Reported measurements

BN (F-43m, powder, 298.15 K) | experimental | formation enthalpy -267 kJ/mol
UTi2O6 (C2/m, for the composition U₀.₉₇Ti₂.₀₃O₆, at 298 K, by oxide melt solution calorimetry) | experimental | formation enthalpy -2980 kJ/mol